With r²SCAN, we obtain for CaNiSi2 (Cmcm, No. 63) an energy above the hull (EAH) of 0.0 meV/atom, an E_coh of 4.63 eV/atom, a N(E_F) of 0.39 per eV per atom, a γ_band of 3.68 mJ/(mol K²) and a mass per unit volume of 3.86 g/cm3. Calculations on CsSr2Cl5 (Immm, No. 71) with r²SCAN+rVV10 yield a heat capacity at constant volume (50 K) of 84.8 J/(mol K), a heat capacity at constant volume (100 K) of 148.8 J/(mol K), a heat capacity at constant volume (200 K) of 184.0 J/(mol K), a heat capacity at constant volume (298 K) of 192.0 J/(mol K), a heat capacity at constant volume (600 K) of 197.6 J/(mol K) and a heat capacity at constant volume (1000 K) of 199.2 J/(mol K). Calculations on Y2Ni2Cu3 (C2/m, No. 12) with r²SCAN yield an energy above the hull (EAH) of 63 meV/atom, an E_coh of 4.40 eV/atom, a N(E_F) of 0.52 per eV per atom, a γ_band of 8.54 mJ/(mol K²) and a mass per unit volume of 7.17 g/cm3. Calculations on LaYCuSi3 (Fmmm, No. 69) with r²SCAN yield an energy above the hull (EAH) of 25 meV/atom, an E_coh of 5.11 eV/atom, a N(E_F) of 0.29 per eV per atom, a γ_band of 4.14 mJ/(mol K²) and a mass per unit volume of 5.17 g/cm3. Calculations on La2CoNi3P4 (P-4m2) with r²SCAN yield an energy above the hull (EAH) of 24 meV/atom, an E_coh of 5.05 eV/atom, a N(E_F) of 0.27 per eV per atom, a γ_band of 6.5 mJ/(mol K²) and a mass per unit volume of 6.85 g/cm3. With GGA-PBEsol, we obtain for MgNb2B6 (P6/mmm, No. 191) a wavenumber of the lowest-lying optical phonon at the Brillouin zone centre (negative if imaginary) of 244.0 1/cm, a mean linear thermal expansivity at 300 K of 5.462 ppm/K, a Grüneisen coefficient at a temperature of 300 K of 1.454, a C_p(300 K) of 140.85 J/(mol K) and a S(298.15 K) of 101.70 J/(mol K). As measured, GaN (P63mc) has a linear thermal expansion coefficient of 5.6 10⁻⁶/K (single crystal, substrate), a heat capacity of 36 J/(mol K) and a standard entropy of 36.5 J/(mol K) (powder, 298 K, heat-capacity calorimetry). Calculations on GaN (P42/mnm) with GGA-PBEsol yield a wavenumber of the lowest-lying optical phonon at the Brillouin zone centre (negative if imaginary) of 76.58 1/cm, a mean linear thermal expansivity at 300 K of 3.742 ppm/K, a Grüneisen coefficient at a temperature of 300 K of 0.782, a C_p(300 K) of 35.90 J/(mol K) and a S(298.15 K) of 33.70 J/(mol K). Calculations on MnPd6Cu (P4/mmm, No. 123) with r²SCAN yield an energy above the hull (EAH) of 15 meV/atom, an E_coh of 4.18 eV/atom, a N(E_F) of 0.93 per eV per atom, a γ_band of 17.60 mJ/(mol K²) and a mass per unit volume of 10.83 g/cm3. With r²SCAN+U+rVV10, we obtain for CrI3 (R-3, No. 148) a heat capacity at constant volume (50 K) of 49.2 J/(mol K), a heat capacity at constant volume (100 K) of 76.8 J/(mol K), a heat capacity at constant volume (200 K) of 92.4 J/(mol K), a heat capacity at constant volume (298 K) of 96.4 J/(mol K), a heat capacity at constant volume (600 K) of 98.8 J/(mol K) and a heat capacity at constant volume (1000 K) of 99.6 J/(mol K). With PBEsol+DMFT, we obtain for YRh2Sn (I4/mmm, No. 139) a Sommerfeld coefficient γ of 3.820 mJ/(mol K²). Calculations on Fe3Co2 (I4/mmm) with r²SCAN yield an energy above the hull (EAH) of 3 meV/atom, an E_coh of 4.88 eV/atom, a N(E_F) of 0.34 per eV per atom, a γ_band of 3.95 mJ/(mol K²) and a mass per unit volume of 8.24 g/cm3. With r²SCAN, we obtain for Y4ScCu5 (P4/mmm, No. 123) an energy above the hull (EAH) of 24 meV/atom, an E_coh of 4.22 eV/atom, a N(E_F) of 0.55 per eV per atom, a γ_band of 13.0 mJ/(mol K²) and a mass per unit volume of 5.97 g/cm3. Calculations on K4EuP2S8 (Ibam, No. 72) with r²SCAN+rVV10 yield a 50 K vibrational entropy of 72 J/(mol K), a 100 K vibrational entropy of 194 J/(mol K), a 200 K vibrational entropy of 378 J/(mol K), a 298 K vibrational entropy of 506 J/(mol K), a 600 K vibrational entropy of 750 J/(mol K) and a 1000 K vibrational entropy of 938 J/(mol K). Calculations on (NH4)2S2O8 (P21/c, No. 14) with r²SCAN+rVV10 yield a 50 K vibrational entropy of 28 J/(mol K), a 100 K vibrational entropy of 86 J/(mol K), a 200 K vibrational entropy of 196 J/(mol K), a 298 K vibrational entropy of 284 J/(mol K), a 600 K vibrational entropy of 488 J/(mol K) and a 1000 K vibrational entropy of 676 J/(mol K). Calculations on TaVCo6 (Pmm2) with PBEsol+DMFT yield a Sommerfeld coefficient γ of 56.984 mJ/(mol K²). With r²SCAN, we obtain for Ba3Nb2O7 (I4/mmm, No. 139) a 50 K vibrational entropy of 24 J/(mol K), a 100 K vibrational entropy of 82 J/(mol K), a 200 K vibrational entropy of 196 J/(mol K), a 298 K vibrational entropy of 288 J/(mol K), a 600 K vibrational entropy of 478 J/(mol K) and a 1000 K vibrational entropy of 625 J/(mol K).